Simulation summary

PBEsol run on WSiC2 in R3m finished: lowest ω_opt(Γ) (< 0 if imaginary) = 133.2 1/cm
r2SCAN run on KMgAs in P4/nmm (remark: without LO-TO splitting) finished: highest optical phonon frequency at Γ = 301 1/cm
PBEsol run on rock-salt LaP in Fm-3m, at 2 GPa finished: average volume per atom = 26 Å³/atom; vs measured: LaP (Fm-3m) at ambient pressure: volume 27.18 Å³/atom (diffraction)
r2SCAN+rVV10 run on rhombohedral Bi2TeBr in R-3m finished: net spin moment = 0.0 μB per atom
PBEsol run on rhombohedral AgNCO in R3m finished: B0 = 30 GPa
VASP (PBE, rigid bands) run on CCH|Si1Ge2Si1|H at +1% strain with 4×10¹² electrons per cm² finished: V_gate = 2.61 V, capacitance-equivalent thickness (CET) = 2.20 nm
PBE+D3(BJ) run on rhombohedral Al2TeSe in R3m, 2D slab, 2-layer-thick film finished: cleaving energy = 0.3 J/m^2
a learned potential, on a structure that the potential relaxed and DFT didn't run on orthorhombic ZrNiB in Pnma finished: MLIP-relaxed volume (no DFT relaxation) = 12.18 Å³/atom, ΔEf with both energy and relaxation from an ML potential instead of DFT = -0.588 eV per atom, energy relative to competing phases from a machine-learning potential, on a geometry optimized with the potential but not with DFT = 181 meV/atom
PBEsol run on zinc blende boron nitride, at a pressure of 8 GPa finished: lattice parameter a = 3.584 Å, D_calc = 3.582 g/cc, ⟨dNN⟩ = 1.552 Å, d_min(B–first shell) = 1.552 Å, maximum first-shell bond length around boron = 1.552 Å, ΔV/V = -1.982 %; vs measured: BN (c-BN, F-43m) at ambient pressure: a = 3.616 Å (298 K, X-ray structural analysis); BN (zincblende, F-43m) at ambient pressure: density 3.45 g/cm³ (298 K)
PBE run on alpha-cristobalite SiO2 in P41212 finished: theoretical Eg (direct) = 5.459 eV; vs measured: SiO2 (P42/mnm): optical gap 8.75 eV (single crystal, 290 K, optical absorption threshold)
PBE+D3(BJ) run on monoclinic BiSbTe3 in C2/m, 2D slab, 1-layer finished: cleaving energy = 0.5 J/m^2
HSE06+D3 run on monoclinic C4N4S4 in C2/m finished: theoretical minimum direct energy gap = 2.83 eV, D_calc = 1.99 g/cc, decomposition energy (negative if stable) = 339 meV/atom